First-principles data

- Ta₆V₂HfC₆ (space group Immm), biaxially strained by -1.2% in the (010) plane: DFT (r2SCAN) mean atomic volume 12 Å³ per atom
- BiKSSe (space group R3m): r2SCAN+D3(BJ) mean atomic volume 28 Å³ per atom
- In₃AsS₃ (space group Cm), [001] axis strained uniaxially by +4.5%: r2SCAN+D4 mean atomic volume 28 Å³ per atom
- Ca₂AsPS₆ (space group R3), biaxially strained by +0.5% in the (0001) plane: MACE-MPA-0+D3(BJ) (machine-learned potential) mean atomic volume 23 Å³ per atom
- Bi₂Ba₄O (space group I4/mmm): AM05 mean atomic volume 37 Å³ per atom
- GaNi₂Sb (space group P6̄m2): DFT (r2SCAN) mean atomic volume 16 Å³ per atom
- HfMg₃O₅ (space group P2₁/c): DFT (r2SCAN) mean atomic volume 11 Å³ per atom
- Al₅RuSc (space group P4/mmm): vdW-DF2 mean atomic volume 18 Å³ per atom
- SnAg₂Pd₃ (space group P2/m): MACE-MPA-0 (machine-learned potential) mean atomic volume 17 Å³ per atom
- Ni₃Fe₄ (space group I4/mmm): DFT-PBEsol mean atomic volume 11 Å³ per atom
- InBi (space group Cmcm): r2SCAN+rVV10 mean atomic volume 31 Å³ per atom [experiment: InBi (P4/nmm): volume = 29.88 Å³/atom (diffraction)]
- GaV₄Ge (space group P4/mmm): MACE-MPA-0 (machine-learned potential) mean atomic volume 14 Å³ per atom